B2 LuAu (space group #221) by RPBE -> density of states within about 0.2 eV of the Fermi energy 0.505 states/eV per atom, mean magnitude of the group velocity on the Fermi surface 7.017 10⁵ m/s, direction-averaged Drude plasma frequency 5.729 eV, ⟨ρλ⟩ (orientational average) 11.79 10⁻¹⁶ Ω m²
TiOCl$_{2}$ (titanium(IV) oxychloride) (space group #44) by the Bethe-Salpeter equation (on r²SCAN's bands) -> BSE binding energy of the lowest singlet exciton 1.137 eV, energy of the first bright exciton relative to the lowest singlet exciton 887 meV, total oscillator strength of the lowest bright exciton 0.48 per nm³, first bright exciton's oscillator strength in its most strongly absorbed polarisation 1.4 per nm³, exciton singlet–triplet splitting 74.2 meV
MoPt (space group #51), +1.5% (010) biaxial strain by MEAM (force field) -> atomic volume 15.1 A^3/atom
diamond (carbon) by HSE03 -> calculated lowest direct bandgap 6.776 eV; vs experimental value: smallest direct gap = 7.02 eV (diamond, single crystal, 295 K, reflectance)
KSnI2Br (space group Amm2), at 1.5 GPa by HSEsol -> calculated band gap 0.42 eV
Ni$_{3}$Cu (space group #139) by DFT-PBE -> heat of formation 0.03 eV/atom
LiInI (space group #139) by DFT-r2SCAN -> calculated band gap 0.00 eV
Mg$_{3}$Pd$_{4}$Ga (space group #229), wavelength: 633, thickness: 10 by PBEsol, from the optical spectrum -> intraband plasma frequency 5.66 eV
LiAlTe2 (space group I-42d) by DFT-PBEsol -> G$_{VRH}$ 12.30 GPa, Young's modulus E in the Hill approximation 32.45 GPa, elastic constant C$_{11}$ 41.37 GPa, elastic constant C$_{12}$ 20.25 GPa, elastic constant C$_{13}$ 26.37 GPa
Li2GeWO6 (space group Pnn2) by DFT-r2SCAN -> heat of formation -2.18 eV/atom
TaWGe$_{4}$ (space group #65) by WC -> calculated band gap 0.00 eV
Ag2ScInS4 (space group R-3m) by r²SCAN+rVV10 -> heat of formation -0.98 eV/atom
UAs$_{2}$ (uranium diarsenide) (space group #129) by DFT-r2SCAN -> heat of formation -0.89 eV/atom; vs experimental value: formation enthalpy = -0.8706 eV/atom (298 K)
Si9Sb (space group R3m) by r²SCAN+rVV10 -> atomic volume 21.6 A^3/atom
GaAs (gallium(III) arsenide), +2.4% [110] uniaxial strain, lateral dimensions fixed by GFN1-xTB (tight binding) -> softest optical mode frequency at q = 0 (negative if unstable) 198.0 1/cm
NaRbNbSe$_{2}$ (space group #156) by DFT-PBE -> density of states within about 0.2 eV of the Fermi energy 0.536 states/eV per atom
Ta$_{3}$N$_{5}$ (tantalum(V) nitride) (space group #63) by DFT-r2SCAN -> heat of formation -1.27 eV/atom; vs experimental value: formation enthalpy = -849.8 kJ/mol (powder, high-temperature oxide melt drop solution calorimetry)
Li$_{9}$Mg$_{7}$N$_{8}$ (space group #216) by DFT-PBEsol -> magnetization M 0.00 μ_B/atom
potassium manganese oxide KMnO2 (space group Pmmn, no. 59) by r²SCAN+U -> magnetization M 0.00 μ_B/atom
rock-salt SnAs (space group Fm-3m) by optB88-vdW (remark: without LO-TO splitting) -> highest optical phonon frequency at Γ 46 1/cm
Zr3Mo3BP2 (space group P-62m) by DFT-r2SCAN -> heat of formation -0.86 eV/atom
IrSBr$_{5}$ (space group #2) by DFT-HSE06 -> calculated band gap 2.58 eV
LiInF$_{4}$ (space group #60) by r²SCAN+rVV10 -> atomic volume 11.3 A^3/atom; vs experimental value: volume = 11.54 Å³/atom (diffraction)
Mn2VO5 (space group C2/c) by a study of an altermagnet's splitting in HSE06 (with r²SCAN+U's k-mesh correction) (remark: from a coarse k-mesh) -> HSE06-calculated average altermagnetic (AM) splitting of opposite-spin bands 0.082 eV